Calculated properties

monoclinic Fe2MnLi3F12 (#14) by r²SCAN+U (remark: the magnetic order is undecided) -> largest atom-resolved magnetic moment 4.03 Bohr magnetons, Js 0.24 T, energy by which FM order is favored over the best competing order -38 meV per magnetic atom
AlN (F-43m) by PET-OMat-S+D3(BJ) (machine-learned potential) -> energy difference ΔE with respect to the wurtzite phase 21.76 meV atom⁻¹
cubic IrMgLi2 (#225) by PBE -> theoretical density 6.77 g cm⁻³, cohesive energy per atom 3.10 eV atom⁻¹, N(EF) 0.42 per eV per atom
NaTl-type InNa, under biaxial strain of +2.4% in the (001) plane by r2SCAN -> wavenumber of the lowest-lying optical phonon at the Brillouin zone centre (negative if imaginary) 98.91 cm⁻¹
SbAsO3 (I41md) by PBE -> magnetic moment per atom 0.00 Bohr magnetons per atom
cubic RhSiP (#216) by PBEsol -> enthalpy of formation -0.45 eV atom⁻¹
rhombohedral AlInO3 (#160), under biaxial strain of -0.5% in the (0001) plane by rev-vdW-DF2 -> cell volume per atom 11.0 Å³/atom
rhombohedral VTiF6 (#146) by r²SCAN+U -> magnetic moment per atom 0.38 Bohr magnetons per atom
zinc-blende gallium phosphide (#216), under biaxial strain of -1.2% in the (001) plane by PBE+D3(BJ) -> cell volume per atom 20.3 Å³/atom; vs observed: unstrained GaP (F-43m): volume 20.24 Å³/atom (diffraction)
tetragonal rubidium tetrachloroplatinate (#123), compare: mixture by LDA against the same mixture -> ΔE_LDA vs. competing-phase mixture 28 meV atom⁻¹
solid solution of 50 mol% WSe2 in MoSe2, As-doped at a level of 10^18 cm⁻³, after growth at 1100 °C with anion share 0.1 by VASP (PBEsol) -> log₁₀ of the free-hole density nh in cm⁻³ 17.74, acceptor ionization energy 0.0842 eV, log₁₀ of the solute saturation concentration in cm⁻³ 19.92, supersaturation in energy terms -0.679 eV
BaSc4Ru2Sb (Cmcm) by PBE -> theoretical density 5.46 g cm⁻³, energy relative to competing phases -54 meV atom⁻¹, cohesive energy per atom 4.99 eV atom⁻¹, N(EF) 0.53 per eV per atom
orthorhombic SnFe2CrGe2 (#38), double counting: fixed, kelvin: 600 by PBEsol+DMFT at 600 K with a fixed double counting -> smaller of the magnetic-ion shares of the valence and conduction band edge states in DMFT, taken as 0 when no gap exists or a wide band sets it 0.0 %
tetragonal AgCs2GeBr4Cl2 (#139), without spin polarization by r²SCAN+rVV10 -> cell volume per atom 30.0 Å³/atom
trigonal V6Nb11K11O48 (#164) by r²SCAN+rVV10 -> enthalpy of formation -2.72 eV atom⁻¹
CoPtSi4 (P4/mmm), (101) surface, 12.8 Å film by LDA -> work function 5.03 eV
tetragonal AuBrF (#122) by rev-vdW-DF2 -> magnetic moment per atom 0.00 Bohr magnetons per atom
orthorhombic MoTiN2 (#44) by PET-MAD-S 1.6 (machine-learned potential) -> enthalpy of formation -1.24 eV atom⁻¹
hexagonal RhNiP (#189) by r2SCAN -> enthalpy of formation -0.64 eV atom⁻¹
trigonal PtPd2H2 (#164) by r2SCAN -> theoretical density 13.00 g cm⁻³, cohesive energy per atom 3.76 eV atom⁻¹, N(EF) 0.292 per eV per atom
TiRuPtSi2 (I-4m2) by r2SCAN -> enthalpy of formation -0.68 eV atom⁻¹
orthorhombic tellurium diiodide (#62) by r²SCAN+rVV10 -> cell volume per atom 42.1 Å³/atom
rhombohedral germanium telluride, under biaxial strain of -0.8% in the (0001) plane by MACE-MPA-0 (machine-learned potential) -> cell volume per atom 28.4 Å³/atom; vs observed: unstrained GeTe (Fm-3m): volume 26.81 Å³/atom (diffraction)
monoclinic MgLiF3 (#12) by r²SCAN0 -> cell volume per atom 10.3 Å³/atom
MgZnO2 (P-6m2), +2% uniaxial strain along [1-100] by PBEsol -> K0 141 GPa
hexagonal ZnCuCa (#189) by PET-OMAD, quasi-harmonic to first order, on a structure that the potential relaxed and DFT didn't -> average linear thermal expansion coefficient at room temperature (machine-learning potential) 16.9 10⁻⁶/K, axial thermal expansivity along a at room temperature using a machine-learned force field 68.9 10⁻⁶/K, αb (300 K, MLIP) 68.9 10⁻⁶/K, coefficient of linear thermal expansion parallel to c at room temperature (machine learning force field) -87.2 10⁻⁶/K
wurtzite gallium nitride, under biaxial strain of +0.8% in the (11-20) plane by HSE06@PBE -> calculated energy band gap 3.04 eV; vs observed: unstrained GaN (hexagonal, P63mc): band gap 3.44 eV (298 K)
BaZnGe2Se6 (P1) by r²SCAN+rVV10 -> theoretical density 5.16 g cm⁻³, energy relative to competing phases -1 meV atom⁻¹, cohesive energy per atom 3.69 eV atom⁻¹
orthorhombic Sn2Ca (#74) by r2SCAN -> enthalpy of formation -0.45 eV atom⁻¹
NaCl-type gadolinium monosulfide by r²SCAN+rVV10 -> theoretical density 7.29 g cm⁻³, energy relative to competing phases -270 meV atom⁻¹, cohesive energy per atom 6.00 eV atom⁻¹, N(EF) 0.44 per eV per atom; vs observed: density 7.26 g/cm³ (cubic), cohesive energy 266 kcal/mol (mass spectrometry)
hexagonal TcRe4 (#194) by r2SCAN -> magnetic moment per atom 0.00 Bohr magnetons per atom
3R-tungsten disulfide (#160), 2D form, 2-layer-thick film by PET-OMat-S+D3(BJ) (machine-learned potential) -> cleaving energy 0.54 J m⁻²